Dy2CoCrO6 [P21/c] was studied in r2SCAN, where its V/N equals 10.6 A^3/atom.
Within VASP (PBEsol with hybrid band edges), B-doped Si (10^19.45 cm⁻³) grown at 425 °C is found to have a log10 of the hole concentration in cm⁻³ of 19.45, an acceptor energy level of 0.0274 eV and a supersaturation Δμ of 0.567 eV.
Within PBE, PdBi [Cmcm, no. 63] is found to have a ρ_calc of 11.90 g/cm^3, an energy relative to competing phases of 18 meV per atom, a cohesion energy of 3.41 eV/atom and a N(EF) of 0.45 per eV per atom. When PdBi (sobolevskite, P63/mmc) is measured, the density is 11.88 g/cm³ (X-ray density).
Within r2SCAN, NdMg₆Pt₃ [P-6m2, no. 187] is found to have a ρ_calc of 7.04 g/cm^3 and a N(EF) of 0.391 per eV per atom.
Within PBE, a neutral Sb vacancy in YLaSb₂Te₂ [P4mm, no. 99] (24-atom supercell, referenced to the pure elements) (remark: doubtful: it includes the strain energy of another functional's geometry) is found to have a formation energy of 0.73 eV.
Within PBEsol, ordered Ge₂.₅Si₀.₅N₄ [I-4, no. 82] is found to have a V/N of 11.0 A^3/atom.
Ir2N [Fm-3m] was studied in MACE-MPA-0 (machine-learned potential) (remark: without LO-TO splitting), where its maximum zone-center phonon frequency (no LO-TO splitting) equals 165 1/cm.
Within r2SCAN, hcp Cd [P63/mmc] is found to have an electronic density of states near the Fermi level (within about 0.2 eV) of 0.216 states/eV per atom, an average electron speed at the Fermi level of 14.01 10⁵ m/s, a direction-averaged ωp of 7.858 eV, a basal-plane Drude plasma energy ħω_p of 7.550 eV, a ħω_p,c of 8.441 eV and a (ρλ)_avg over directions of 12.64 10⁻¹⁶ Ω m².
Within r2SCAN, SrAuGe [P63/mmc] is found to have a net spin moment of 0.09 μB/atom.
Within r²SCAN+rVV10, BaSn₂S₃ [Cm, no. 8] is found to have a V/N of 27.2 A^3/atom. Measurements on BaSn2S3 (P21/m) find a volume of 26.70 Å³/atom (diffraction).
Within LDA, Rb₂O₆IBr [R3m, no. 160] is found to have a mean high-frequency relative permittivity of 3.882, a static refractive index n(0) averaged over directions of 1.970 and a birefringence Δn (ne − no) of -0.164.
KSi3O5N [P21] was studied in r2SCAN, where its ρ_calc equals 2.58 g/cm^3, its energy relative to competing phases equals 36 meV per atom and its cohesion energy equals 5.95 eV/atom.
CaCuSb [P6₃/mmc, no. 194] was studied in r2SCAN (remark: doubtful), where its electronic density of states near the Fermi level (within about 0.2 eV) equals 0.042 states/eV per atom.
Within r2SCAN, MoV₂ [Fd-3m, no. 227] is found to have an electronic density of states near the Fermi level (within about 0.2 eV) of 0.558 states/eV per atom, an arithmetic mean of the Voigt and Reuss shear moduli of 80.96 GPa, a Young's modulus (Voigt–Reuss–Hill average) of 216.9 GPa, a single-crystal elastic constant C11 of 339.9 GPa, a single-crystal elastic constant C12 of 168.5 GPa and a single-crystal elastic constant C44 of 77.94 GPa.
Within r2SCAN, NbAl2 [Cmcm] is found to have a V/N of 16.3 A^3/atom.
Within PBE, V5B4S4 [P2/m] is found to have a site magnetic moment (max.) of 1.10 μB, a saturation magnetisation μ_0M_s of 0.00 T, an abs(P(EF)) of 0.0 % and a ferromagnetic stabilization energy relative to the lowest competing magnetic order of -24 meV per magnetic atom.